DFT results

Compound & Symmetry & experimental value & Functional & B0 [GPa] \\
\hline
manganese ruthenium phosphide (MnRuP) & P6̄2m & bulk modulus 158 GPa (hexagonal Fe2P-type, powder, 300 K, high-pressure synchrotron XRD) & r2SCAN & 195 \\